First-principles data

| Formula | Space group | System | Method | Atomic volume [Å³/atom] | measured |
|---|---|---|---|---|---|
| NiAs-type PtSb | P63/mmc | - | r2SCAN | 20.9 | volume = 20.20 Å³/atom (diffraction) |
| Sn5Sb4Te3 | P3m1, no. 156 | spin-restricted | r2SCAN+rVV10 | 30.0 | - |
| LaZn3N3 | P6_3/m, no. 176 | - | HSE06 | 14.8 | - |
| Sc2NiIr5B2 | P4/mbm | - | r2SCAN | 13.2 | - |
| PbThF6 | P2_1/m, no. 11 | - | r2SCAN+rVV10 | 13.9 | - |
| body-centered cubic Mo | - | uniaxially strained by +1% along [111] | spline MEAM (force field) | 15.9 | unstrained Mo (Im-3m): volume = 15.57 Å³/atom (diffraction) |
| TcSiP | Cmc2_1, no. 36 | - | r2SCAN | 14.3 | - |
| half-Heusler TiCoSb | - | - | LDA | 16.0 | - |
| BaMg | Pm-3m, no. 221 | - | r2SCAN | 42.0 | - |
| LiCdBr3 | R3c, no. 161 | - | r2SCAN+rVV10 | 25.3 | - |
| ordered Ga0.5Al0.5Sb | P-4m2, no. 115 | - | PET-OMAD-S+D3(BJ) (machine-learned potential) | 27.9 | - |
| L21 NbRu2Al | - | at p = 3 GPa | LDA | 13.9 | NbRu2Al (Fm-3m) at ambient pressure: volume = 14.43 Å³/atom (diffraction) |
| NaCdCl3 | R-3 | - | r2SCAN+rVV10 | 24.2 | - |
| Li2SnAs2 | Cmc2_1, no. 36 | - | r2SCAN | 21.0 | - |
| K2HF | P4/mmm, no. 123 | - | PBEsol+D3 | 19.5 | - |
| YScC | R3m, no. 160 | - | r2SCAN | 20.4 | - |